Compound; Symmetry; Case; Functional; Remark; Result; experiment
CaPd2Si2; No. 139; -; LDA; -; density of states within about 0.2 eV of the Fermi level 0.527 states/eV per atom; -
MnAlF5; Cmcm; spins ferromagnetic; LDA; -; theoretical band gap 2.50 eV; -
GeBiSbSe4; -; atomically thin sheet, parallel-stacked bilayer with Se directly above non-interfacial Se; rev-vdW-DF2; -; density of states within about 0.2 eV of the Fermi level 0.120 states/eV per atom; -
cubic cadmium peroxide; No. 205; -; r2SCAN+rVV10; -; net moment 0.00 μB per atom; -
MgPbSe2; R-3m; -; GGA-PBEsol; -; "hole mass (harmonic mean over directions) 0.248 m_e; shear modulus (Hill average) 30.71 GPa; Young's modulus (Hill average) 78.55 GPa; elastic constant C11 93.69 GPa; elastic constant C12 36.58 GPa"; -
Li3Lu4AuO8; No. 6; -; HSE; -; net moment 0.00 μB per atom; -
YAuIn; No. 216; -; r²SCAN; -; "density 8.68 g/cm³; energy above competing phases 96 meV/atom; cohesive energy 4.09 eV/atom; states at Fermi level 1.32 per eV per atom"; -
NdHo3S6; No. 11; -; r²SCAN; -; "density 5.90 g/cm³; energy above competing phases -10 meV/atom"; -
Ge2TeSe; R3m; -; r2SCAN+rVV10; -; "density 5.61 g/cm³; cohesive energy 3.47 eV/atom"; -
LuBiAl2O6; P4/mmm; -; LDA; doubtful; hole mass (harmonic mean over directions) 1.021 m_e; -
mercuric telluride; No. 62; -; r2SCAN+rVV10; -; "density 8.41 g/cm³; cohesive energy 1.71 eV/atom"; HgTe (F-43m): density 8.17 g/cm³, cohesive energy 1.65 eV per atom
CuBe2AlTe4; I-4; -; HSE06+D3; -; theoretical band gap 2.30 eV; -
CsMnAu5Zn2; P1; -; r²SCAN; -; volume 22.8 Å³ per atom; -
MgBeF4; Cmcm; -; r2SCAN+rVV10; -; "density 2.93 g/cm³; cohesive energy 5.21 eV/atom"; -
Sn3SeTe2; No. 164; (0001) in-plane biaxial strain of +2.4%; GGA-PBEsol; without LO-TO splitting; top optical phonon 136 cm⁻¹; -
cubic mercury(II) fluoride; -; at p = 3 GPa; GGA-PBE; -; volume 14.4 Å³ per atom; HgF2 (Fm-3m) at ambient pressure: volume 14.17 Å³/atom (diffraction)